When Zr₂AlSn intermetallic in P2₁/m, #11 is calculated with DFT-r2SCAN, the orbital-resolved DOS at E_F for Zr 4d (eV⁻¹ per Zr atom) is 0.79, the orbital-resolved DOS at E_F for Al 3p (eV⁻¹ per Al atom) is 0.095, the orbital-resolved DOS at E_F for Sn 5s (eV⁻¹ per Sn atom) is 0.004 and the orbital-resolved DOS at E_F for Sn 5p (eV⁻¹ per Sn atom) is 0.075.
When high-pressure cubic palladium difluoride is calculated with HSE12s, the computed energy gap is 0.00 eV.
When C₃I₃N₃ in R3̄c, #167 is calculated with rVV10 (remark: doubtful), the hole effective mass (harmonic mean over directions) is 1.378 m₀.
When LiBeN (P21/c) is measured, the volume is 8.58 Å³/atom (diffraction). When LiBeN in P21/c is calculated with DFT-r2SCAN, the average volume per atom is 8.4 Å³/atom.
When C₅H₇CdCl₂NO₂ in P2₁2₁2₁, #19 is calculated with DFT-HSE06, the computed energy gap is 4.59 eV.
When Cd4HgTe2Se3 in Cm (+3% biaxial strain in the (100) plane, other dimensions held) is calculated with SevenNet-l3i5 (machine-learned potential), the E_strain is 14.98 meV atom⁻¹ and the mean in-plane stress σ_∥ (positive = tensile) is 2.306 GPa.
We ran DFT-PBEsol on P substituting for Sb (next to 1 Al and 3 In) in InAlAsSb in Pm (1 in 6) and found that its computed largest energy gap near the Fermi level is 0.348 eV and its computed E_LUMO − E_HOMO is 0.348 eV.
In the lab, BaFe12O19 (P63/mmc) shows an ordered moment of 4.27 μB (single crystal, for Fe, 4 K, single-crystal neutron diffraction). We ran DFT-HSE06 on BaM in P6₃/mmc, #194 and found that its largest absolute integrated magnetization in any Fe atomic sphere is 4.01 μB and its largest absolute integrated magnetization in any O atomic sphere is 0.39 μB.